[HSE06] C₈H₁₆Br₂S₂Se in C2/c: calculated bandgap = 3.11 eV
[GW (G₀W₀@r2SCAN)] ordered W₀.₅Mo₀.₅S₂ in Cm: calculated bandgap = 1.34 eV [measured: W0.5Mo0.5S2 (alloy, P63/mmc): band gap = 1.4 eV (photoluminescence at ambient conditions)]
[LC-ωPBE+SOC] Br₆CsInSr in P312: calculated bandgap = 9.12 eV
[GGA-PBEsol] HfPt₅ in Cmmm: calculated bandgap = 0.00 eV
[HSE06] CeF₈Na₂Sr in I4̄m2: calculated bandgap = 4.74 eV
[r²SCAN] Ga₃PtSr₂ in P6̄m2: calculated bandgap = 0.00 eV
[HSE06] CuF₈NaNi₂ in Cmmm: calculated bandgap = 1.70 eV
[HSE06] C₄H₁₂Br₄CuN₂ in C2/c: calculated bandgap = 2.09 eV
[vdW-DF2] Cl₂CrO₂Tl in Pmm2, 2D slab, 1-layer (remark: doubtful: the gap is so narrow that the bands may be crossed or inverted): calculated bandgap = 0.10 eV
[TPSSh] AgB₂LiS₄ in I4̄ (remark: doubtful: the run may have ended in a false, metastable or unconverged electronic or spin state): calculated bandgap = 2.78 eV
[r²SCAN] PTeZr₂ in P6₃/mmc: calculated bandgap = 0.00 eV
[r²SCAN] inverse trirutile Cr₂O₆W in P4₂/mnm: calculated bandgap = 1.20 eV
[HSE06+D3] Br₃Te in Cm: calculated bandgap = 2.93 eV
[r²SCAN] HgZn7Se8 in P3m1: calculated bandgap = 0.85 eV
[r2SCAN+SOC] RuPdAs in F-43m, (110) surface, 12.1 Å film: calculated bandgap = 0.00 eV
[HISS] Fe₂HfSn in Fm3̄m: calculated bandgap = 2.16 eV